[DFT-r2SCAN] Al4Ge3O12 (space group C2/m), (20-1) surface: surface energy σ = 1.3 J/m2
[r²SCAN and PBEsol+U] PdAlCr4S8 (space group I-4m2) (remark: signs depend on the cell's orientation): piezoelectric coefficient e15 = -0.17 C/m², piezoelectric coefficient e31 = 0.17 C/m²
[DFT-r2SCAN] intermetallic Zr7Co2Pt2 (space group No. 44): plasma frequency ωp = 2.34 eV, Fermi-surface rms average of vF = 2.04 ×10⁵ m/s, bulk resistivity × electron mean free path = 20.8 ×10⁻¹⁶ Ω m², smallest principal plasma frequency = 1.44 eV, largest principal value of ωp = 3.39 eV, product of bulk resistivity and mean free path (ρ0λ) along the optimal axis = 11.1 ×10⁻¹⁶ Ω m²
[DFT-PBEsol] lithium iridium sulfide (LiIrS2) (space group No. 194): wavenumber of the lowest-lying optical phonon at the Brillouin zone centre (negative if imaginary) = -56.58 1/cm
[r²SCAN+rVV10] C8H14N2O7S2 (space group No. 13): Vzz(N) = -10.1 ×10²¹ V/m², EFG asymmetry parameter η at the N site = 0.70, N quadrupolar coupling constant CQ (absolute value) = 5.01 MHz, frequency of the uppermost N NQR line = 4.64 MHz, Vzz(S) = -23.1 ×10²¹ V/m², EFG asymmetry parameter η at the S site = 0.78
[rVV10] uranium gold silicide (UAu2Si2) (space group No. 129) (remark: not the ground state): near-Fermi-level density of states (DOS, window half-width ≈ 0.2 eV) = 1.148 states/eV per atom, electron spin polarization in an energy window around EF = 72.15 %, maximum local spin moment = 2.325 μ_B [experiment: UAu2Si2 (I4/mmm): ordered moment 0.9 μB (for U, give or take 0.1, in an up-up-down pattern of equal moments, at 2 K, by neutron diffraction and magnetisation, on a single crystal)]
[DFT-r2SCAN] BaMgIn3 (space group I4mm): 5p orbital population per Ba atom (occupied states) = 6.0, EF-referenced center of mass of the occupied Ba 5p partial DOS = -14.02 eV, 5s orbital population per In atom (occupied states) = 1.3, EF-referenced center of mass of the occupied In 5s partial DOS = -5.30 eV, 5p orbital population per In atom (occupied states) = 2.5, EF-referenced center of mass of the occupied In 5p partial DOS = -2.32 eV
[PBEsol+DMFT at 600 K with a fixed double counting, paramagnetic] titanium chromium cobalt silicide (Ti3CrCo4Si4) (space group No. 26): calculated paramagnetic-phase band gap from dynamical mean-field theory = 0.0 eV, m*/m_DFT from DMFT = 1.64, DMFT Sommerfeld coefficient Cel/T per formula unit = 40.8 mJ/(mol K²), instantaneous on-site magnetic moment m_inst (DMFT) = 2.57 μ_B, long-time μ_loc (DMFT) = 1.53 μ_B
[DFT-r2SCAN] cesium rubidium ruthenium fluoride (CsRb2RuF6) (space group No. 59): 2p orbital population per F atom (occupied states) = 5.7, F 2p-band center vs. VBM (occupied states) = -5.13 eV
[DFT-r2SCAN] CaLaScHfO6 (space group No. 4): volume = 13 Å3/atom
[r²SCAN+DMFT at 600 K with a fixed double counting] Mg2Fe3GeSi2N8 (space group No. 81), double counting: fixed, bands: r2scan, kelvin: 600: relative change in resistivity for a tenfold reduction in the assumed scattering rate = 41 %, electronic thermal conductivity κe in the paramagnetic state at 600 K from DMFT = 0.6 W/(m K)
[DFT-PBEsol] In3NAs2 (space group P3m1): volume = 24 Å3/atom